Simulation summary

Task: estimate the r²SCAN + SOC result for SnCuLu in P6_3mc (remark: The undoped crystal's own electrons and holes change the coefficient by 10 μV/K or more up to 10²¹ per cm³ at 300 K, up to 10²¹ at 600 K and up to 10²¹ at 900 K, and the second set's often at heavier doping and lower temperature too. Those values, of which some even have their sign reversed, hang on the overlap, and on giving electrons and holes the same relaxation time. r2SCAN can close a real gap. HSE06 gives these bands no gap).
Answer: undoped conductivity over relaxation time (a, 300 K) 140 ×10¹⁸ per Ω m s, undoped conductivity over relaxation time (a, 600 K) 140 ×10¹⁸ per Ω m s, undoped conductivity over relaxation time (a, 900 K) 140 ×10¹⁸ per Ω m s, undoped conductivity over relaxation time (c, 300 K) 50 ×10¹⁸ per Ω m s, undoped conductivity over relaxation time (c, 600 K) 51 ×10¹⁸ per Ω m s and undoped conductivity over relaxation time (c, 900 K) 53 ×10¹⁸ per Ω m s

Q: What does r²SCAN give for Ir3Sr2As4 in Fmmm?
A: The field gradient Vzz (Sr) is 3.66 ×10²¹ V/m², the field gradient's asymmetry (Sr) is 0.08, the quadrupole coupling size (Sr) is 27.0 MHz, the highest NQR line (Sr) is 4.50 MHz, the field gradient Vzz (As) is -13.9 ×10²¹ V/m² and the field gradient's asymmetry (As) is 0.09.

Q: What does PET-MAD, by classical dynamics give for B1 yttrium monoantimonide (temperature: 800)?
A: The mean linear thermal expansion from 300 K to 800 K in dynamics under a universal potential is 11.3 10⁻⁶/K.

Q: What does r²SCAN give for BeOsGe in I4mm?
A: The volume is 12.1 Å³/atom.

Q: What does HSE06 give for Sn2HgMgP4 in I-4?
A: The calculated least direct gap is 1.35 eV, the calculated band gap with spin-orbit coupling is 1.32 eV and the calculated least direct gap with spin-orbit coupling is 1.32 eV.

Task: estimate the r²SCAN+D3(BJ)-ATM result for Hf2Ba3O7 in I4/mmm (ε_biax = +1.5% in the (100) plane) (remark: without LO-TO splitting).
Answer: highest zone-center phonon 647 cm-1

Task: estimate the r²SCAN+rVV10 result for plumbous oxide (PbO) in I4/m.
Answer: electron effective mass 0.39 m_e

Task: estimate the r²SCAN+rVV10 result for AgCsBr2 in P4/nmm (remark: without LO-TO splitting).
Answer: highest zone-center phonon 165 cm-1

Q: What does HSE06 give for ordered Ag2Te0.75Se0.25 in P1?
A: The calculated least direct gap is 0.72 eV, the calculated band gap with spin-orbit coupling is 0.54 eV and the calculated least direct gap with spin-orbit coupling is 0.66 eV.

Q: What does r²SCAN give for AgNa2F4 in P2_1/c?
A: The distance to the next valence band of its spin is 0.00 eV.

Task: estimate the PBEsol result for CdRhNiHg in F-43m.
Answer: bulk modulus 157 GPa

Q: What does HSE06 give for β-Ti3Au in Pm-3n?
A: The lowest optical phonon at the zone centre (negative if imaginary) is 109.8 cm⁻¹.

Q: What does r²SCAN give for CrRuO4 in P21/c?
A: The volume is 10.2 Å³/atom.

Q: What does HSE06 give for divanadium pentoxide (V2O5) in P4?
A: The calculated band gap is 2.66 eV.
When V2O5 (Pmmn) is measured, the optical gap is 2.31 eV (powder, diffuse reflectance).

Task: estimate the r²SCAN result for Cu2MgSiSe2S2 in C2.
Answer: percent change of axes for 1 percent of volume (a) 0.39, percent change of axes for 1 percent of volume (b) 0.28 and percent change of axes for 1 percent of volume (c) 0.30

Task: estimate the r²SCAN+rVV10 result for BiRb3Se3 in P2_13.
Answer: energy above hull 0.0 meV/atom, cohesive energy 3.00 eV/atom, density 4.55 g/cm³ and formation energy with spin-orbit coupling -1.095 eV/atom

Q: What does r²SCAN with HSE06 band edges give for an interstitial H atom in magnesium metaphosphate (MgP2O6) in C2/c (defect formation energy minimized over growth conditions)?
A: The formation energy with Fermi level in mid gap is 1.42 eV.

Task: estimate the r²SCAN+U result for Mn2O5P in C2/c.
Answer: bulk modulus 137 GPa

Q: What does r²SCAN give for SnIn3Ir2Ba2 in Cm (remark: metallic, and in good metals electrons carry most of the heat)?
A: The bulk over shear modulus is 1.90, the longitudinal sound speed is 3.26 km/s, the transverse sound speed is 1.81 km/s, the mean sound speed is 2.02 km/s, the Debye temperature is 202 K and the minimum lattice thermal conductivity is 0.43 W/(m K).

Task: estimate the r²SCAN result for NbZr3N in Pm-3m.
Answer: interband ε2 (3 eV) 16 and interband ε2 (5 eV) 8.7

Q: What does r²SCAN give for the (100) full-Heusler SnHfNi2 surface (a half layer of Ni termination above HfSn)?
A: The tensile surface stress averaged over directions is 1.4 N/m.

Q: What does r²SCAN+rVV10 give for Hg2SIBr in C2/m?
A: The electron mass (at 16° from the normal to the bc plane) is 0.21 m_e, the electron mass (along b) is 0.23 m_e and the electron mass (at 16° from c) is 0.40 m_e.

Task: estimate the r²SCAN+rVV10 result for GaAuZn2Te4 in I-42m.
Answer: rms displacement along one axis at 0 K (Zn) 0.051 Å, rms displacement along one axis at 0 K (Au) 0.046 Å, rms displacement along one axis at 0 K (Ga) 0.046 Å and rms displacement along one axis at 0 K (Te) 0.040 Å

Q: What does r²SCAN give for LiMnP in P4/nmm?
A: The field gradient Vzz (Li) is -0.08 ×10²¹ V/m², the field gradient's asymmetry (Li) is 0.00, the quadrupole coupling size (Li) is 0.078 MHz, the highest NQR line (Li) is 0.039 MHz, the field gradient Vzz (Mn) is 2.53 ×10²¹ V/m² and the field gradient's asymmetry (Mn) is 0.00.